Calculated properties

Crystal & Symmetry & Case & experimental value & Functional & Remark & Result \\
\hline
PdAu2Zn2 & No. 166 & - & - & r²SCAN & - & mean interband ε″ (800–2500 nm) 35 \\
Tl4Y3NpS8 & No. 166 & - & - & r2SCAN+rVV10 & - & effective hole mass parallel to the ab plane 1.4 m0 \\
Ti4N5 & No. 2 & - & - & r²SCAN & - & average volume per atom 10 Å^3/atom \\
ZrCo2Sn & No. 139 & - & ZrCo2Sn (Fm-3m): volume = 15.13 Å³/atom (diffraction) & HSE & - & average volume per atom 16 Å^3/atom \\
KYbS2 & R-3m & (0001) surface, ending in half a plane of K over S & - & r²SCAN & - & surface formation energy 0.6 J/m^2 \\
Cu2SiSe3 & No. 9 & carriers: electrons & - & HSE & - & smallest HSE06 direct gap between the first and second conduction bands near the band edge (up to 5 eV) 0.74 eV \\
LuCuO2 & R-3m & - & - & MACE-MPA-0 (machine-learned potential) & - & c44 21.40 GPa; polycrystalline Poisson's ratio ν (Hill average) 0.352 \\
RbKSc2S4 & No. 187 & - & - & r²SCAN & - & lowest zone-center optical phonon frequency (negative if imaginary) 59.97 cm^-1; ⟨ε∞⟩ 5.110; polarization-averaged long-wavelength refractive index 2.261; refractive index difference ne − no -0.327 \\
MgCdTeSe & No. 9 & at 300 K & - & r2SCAN+rVV10 & - & intragranular κ_lat along the a axis (grain size 100 nm) 2.3 W/m·K; lattice thermal conductivity κL of an individual 100 nm crystallite along the b axis 2.0 W/m·K; lattice thermal conductivity κL of an individual 100 nm crystallite along the c axis 2.2 W/m·K \\
Ba2SnGe & No. 11 & - & - & r²SCAN & - & L* value 71; CIELAB a* 2; CIELAB b* (+ yellow, − blue) -5; CIE 1976 a,b chroma 5 \\
CaPtBr6 & R-3 & - & - & HSE & doubtful & reciprocal of the direction-averaged inverse hole effective mass 2.108 m0 \\
ThPb & No. 141 & - & - & r²SCAN & - & reflectance at 450 nm 58 %; reflectance at 550 nm 59 %; reflectance at 633 nm 58 %; reflectance at 650 nm 58 % \\
YPd6Au5 & No. 65 & - & - & r²SCAN & - & mean interband ε″ (800–2500 nm) 33 \\
PdMn7 & No. 225 & - & - & HSE & doubtful & lowest zone-center optical phonon frequency (negative if imaginary) 28.05 cm^-1 \\
Mn3Si2Se6 & P-31c & - & - & r²SCAN & - & electron DOS effective mass 1.6 m0; effective density of states in the conduction band at 300 K 5e+19 cm^-3; ΔE to next CB (same spin) 0.00 eV; spin splitting between the conduction band edges 0.37 eV; hole mass 1.3 m0; valence-band density-of-states effective mass 2.0 m0 \\
(101) MgMnRh4Ga2 surface & No. 123 & top layer MgMn, then 2 Rh & - & r²SCAN & - & vacuum work function 3.6 eV \\
Bi3OTe3 & No. 176 & - & - & r2SCAN+rVV10 & - & bismuth 6s occupation number per atom 1.9; centroid of the occupied Bi 6s PDOS (EF = 0) -11.34 eV; bismuth 6p occupation number per atom 2.2; centroid of the occupied Bi 6p PDOS (EF = 0) -4.11 eV; oxygen 2p occupation number per atom 4.8; centroid of the occupied O 2p PDOS (EF = 0) -4.91 eV \\
MoB5 & Pmma & no spin & - & r²SCAN & - & E_form -0.1 eV atom⁻¹ \\
Rb2Li2NpTe4 & No. 12 & - & - & r2SCAN+rVV10 & - & average net Bader charge per Rb atom 0.79 e; average net Bader charge per Li atom 0.87 e; average net Bader charge per Np atom 1.73 e; average net Bader charge per Te atom -1.26 e \\
BaAg9 & No. 65 & - & - & r²SCAN & - & ratio of the second-largest to the largest principal plasma energy 0.72; solar-weighted absorptance of a planar surface 24 %; plasmonic quality factor −ε1/ε2 at 1064 nm 1.38; reflectance at 1064 nm 82 %; reflectance difference between polarizations at 1064 nm 15 points \\
Rb2MnGeI6 & No. 1 & - & - & HSE & - & computed minimum vertical gap between the valence and conduction bands 3.31 eV; computed band gap in the presence of spin-orbit coupling 3.01 eV \\
Mn3Sn & No. 194 & - & C13 = 18.1 GPa (hexagonal kagome, antiferromagnetic, single crystal, 300 K, resonant ultrasound spectroscopy), C33 = 165.3 GPa (hexagonal kagome, antiferromagnetic, single crystal, 300 K, resonant ultrasound spectroscopy), C44 = 52 GPa (hexagonal kagome, antiferromagnetic, single crystal, 300 K, resonant ultrasound spectroscopy), C66 = 50.8 GPa (hexagonal kagome, antiferromagnetic, single crystal, 300 K, resonant ultrasound spectroscopy) & r2SCAN+rVV10 & in the listed cell's axes, as a mean over any domains of the calculated Cmcm structure & c11 129 GPa; c12 41.7 GPa; c13 42.5 GPa; c33 153 GPa; c44 38.8 GPa; c66 43.7 GPa \\
Sc2Pd2Ga & No. 71 & - & - & r²SCAN & - & Fermi-level DOS projected onto Sc 3d orbitals (per eV per Sc atom) 0.74; Fermi-level DOS projected onto Pd 4d orbitals (per eV per Pd atom) 0.19; Fermi-level DOS projected onto Ga 4s orbitals (per eV per Ga atom) 0.024; Fermi-level DOS projected onto Ga 4p orbitals (per eV per Ga atom) 0.70 \\
CrF3 & No. 167 & - & - & r2SCAN+U & - & specific heat capacity at constant volume cV (T = 298 K) 0.722 kJ/(kg K) \\